At the DFT-r2SCAN level, B4ErNi [I4/mmm, #139] shows an E_hull of 0.0 meV/atom, a Fermi-level density of states of 0.27 per eV per atom, a γ_band of 3.84 mJ/(mol K²) and a mass per unit volume of 7.59 g/cc. At the DFT-r2SCAN level, CNSTi3 [P-3m1, #164] shows an E_hull of 83 meV/atom, an energy of cohesion of 6.42 eV/atom, a Fermi-level density of states of 0.42 per eV per atom, a γ_band of 5.94 mJ/(mol K²) and a mass per unit volume of 4.89 g/cc. At the DFT-r2SCAN level, Ag4Au3Sn2 [C2/m, #12] shows an E_hull of 81 meV/atom, an energy of cohesion of 3.15 eV/atom, a Fermi-level density of states of 0.28 per eV per atom, a γ_band of 6.03 mJ/(mol K²), a mass per unit volume of 12.17 g/cc and a formation energy with SOC of 0.000 eV/atom. At the DFT-r2SCAN level, IrRhScZn [F-43m, #216] shows an E_hull of 47 meV/atom, an energy of cohesion of 5.26 eV/atom, a Fermi-level density of states of 0.45 per eV per atom, a γ_band of 4.20 mJ/(mol K²), a mass per unit volume of 11.28 g/cc and a formation energy with SOC of -0.728 eV/atom. At the DFT-r2SCAN level, GeMn4Se8 [R-3m, #166] shows an E_hull of 57 meV/atom, an energy of cohesion of 3.46 eV/atom, a Fermi-level density of states of 0.38 per eV per atom, a γ_band of 11.6 mJ/(mol K²) and a mass per unit volume of 5.26 g/cc. At the DFT-r2SCAN level, Ga3GeRh4Y2 [P-4m2, #115] shows an E_hull of 45 meV/atom, an energy of cohesion of 5.11 eV/atom, a Fermi-level density of states of 0.51 per eV per atom, a γ_band of 12.1 mJ/(mol K²) and a mass per unit volume of 8.16 g/cc. At the DFT-r2SCAN level, HfMn2 [R-3m, #166] shows an E_hull of 40 meV/atom, an energy of cohesion of 4.42 eV/atom, a Fermi-level density of states of 0.63 per eV per atom, a γ_band of 4.47 mJ/(mol K²), a mass per unit volume of 10.26 g/cc and a formation energy with SOC of -0.156 eV/atom. When HfMn2 (P63/mmc) is measured, the formation enthalpy is -61 kJ/mol, or -0.21 eV per atom (by direct synthesis calorimetry). At the DFT-r2SCAN level, CoFeMnTa [F-43m, #216] shows an E_hull of 72 meV/atom, an energy of cohesion of 5.27 eV/atom, a Fermi-level density of states of 0.44 per eV per atom, a γ_band of 4.16 mJ/(mol K²), a mass per unit volume of 11.25 g/cc and a formation energy with SOC of -0.132 eV/atom. At the DFT-r2SCAN level, La3Si2 [P4/mbm] shows an E_hull of 12 meV/atom, an energy of cohesion of 4.93 eV/atom, a Fermi-level density of states of 0.80 per eV per atom, a γ_band of 9.40 mJ/(mol K²) and a mass per unit volume of 5.55 g/cc. In experiments on it, the density is 5.633 g/cm³ (X-ray). According to DFT-r2SCAN, Ba5MoO15Ti4 [Cmmm, #65] has an E_hull of 5 meV/atom, an energy of cohesion of 6.34 eV/atom, a Fermi-level density of states of 0.03 per eV per atom, a γ_band of 2.0 mJ/(mol K²) and a mass per unit volume of 6.27 g/cc. According to DFT-r2SCAN, GdSn4Ti6 [R-3m, #166] has an E_hull of 0.0 meV/atom, an energy of cohesion of 4.60 eV/atom, a Fermi-level density of states of 0.58 per eV per atom, a γ_band of 15.0 mJ/(mol K²) and a mass per unit volume of 6.82 g/cc. According to DFT-r2SCAN, Ag4Al7Ca3 [C2/m, #12] has an E_hull of 35 meV/atom, an energy of cohesion of 3.35 eV/atom, a Fermi-level density of states of 0.36 per eV per atom, a γ_band of 11.9 mJ/(mol K²) and a mass per unit volume of 4.39 g/cc. According to DFT-r2SCAN, Cu3Ag [C2/m] has an E_hull of 90 meV/atom, an energy of cohesion of 3.55 eV/atom, a Fermi-level density of states of 0.27 per eV per atom, a γ_band of 2.56 mJ/(mol K²) and a mass per unit volume of 9.55 g/cc. According to DFT-r2SCAN, Y3Sc2Zn3 [Immm] has an E_hull of 29 meV/atom, an energy of cohesion of 3.39 eV/atom, a Fermi-level density of states of 1.19 per eV per atom, a γ_band of 22.40 mJ/(mol K²) and a mass per unit volume of 4.94 g/cc. According to DFT-r2SCAN, Al13Ca7 [P-3m1, #164] has an E_hull of 9 meV/atom, an energy of cohesion of 3.41 eV/atom, a Fermi-level density of states of 0.45 per eV per atom, a γ_band of 21.0 mJ/(mol K²) and a mass per unit volume of 2.37 g/cc. According to DFT-r2SCAN, Gd2MgO6Rh [P21/c, #14] has an E_hull of 2 meV/atom, an energy of cohesion of 5.99 eV/atom, a Fermi-level density of states of 0.12 per eV per atom, a γ_band of 2.9 mJ/(mol K²) and a mass per unit volume of 7.70 g/cc. According to DFT-r2SCAN, Ni2ZnGe [Fm-3m] has an E_hull of 49 meV/atom, an energy of cohesion of 3.87 eV/atom, a Fermi-level density of states of 0.44 per eV per atom, a γ_band of 4.16 mJ/(mol K²) and a mass per unit volume of 8.99 g/cc. According to DFT-r2SCAN, InMgZr4 [Cmmm, #65] has an E_hull of 32 meV/atom, an energy of cohesion of 4.65 eV/atom, a Fermi-level density of states of 0.82 per eV per atom, a γ_band of 11.52 mJ/(mol K²) and a mass per unit volume of 6.16 g/cc. According to DFT-r2SCAN, AlRhY2 [P21/m, #11] has an E_hull of 70 meV/atom, an energy of cohesion of 4.99 eV/atom, a Fermi-level density of states of 0.80 per eV per atom, a γ_band of 7.52 mJ/(mol K²) and a mass per unit volume of 5.46 g/cc. According to DFT-r2SCAN, Pd2Ti3Zn2 [R-3m, #166] has an E_hull of 70 meV/atom, an energy of cohesion of 4.00 eV/atom, a Fermi-level density of states of 0.58 per eV per atom, a γ_band of 9.52 mJ/(mol K²) and a mass per unit volume of 7.69 g/cc. At the r2SCAN+rVV10 level, Ba3Au2Zn2As4 [P-3m1] shows an E_hull of 43 meV/atom, an energy of cohesion of 3.65 eV/atom, a Fermi-level density of states of 0.04 per eV per atom, a γ_band of 1.0 mJ/(mol K²), a mass per unit volume of 7.22 g/cc and a formation energy with SOC of -0.935 eV/atom. At the DFT-r2SCAN level, Ni3Rh7 [C2/m] shows an E_hull of 31 meV/atom, an energy of cohesion of 5.17 eV/atom, a Fermi-level density of states of 1.09 per eV per atom, a γ_band of 25.7 mJ/(mol K²) and a mass per unit volume of 11.47 g/cc. According to DFT-r2SCAN, RuZn2Si [P63/mmc] has an E_hull of 89 meV/atom, an energy of cohesion of 3.74 eV/atom, a Fermi-level density of states of 0.37 per eV per atom, a γ_band of 3.44 mJ/(mol K²) and a mass per unit volume of 7.39 g/cc. At the r2SCAN+U level, Ba2CaFeO6 [Fm-3m] shows an E_hull of 76 meV/atom, a Fermi-level density of states of 0.44 per eV per atom, a γ_band of 10.4 mJ/(mol K²) and a mass per unit volume of 5.55 g/cc.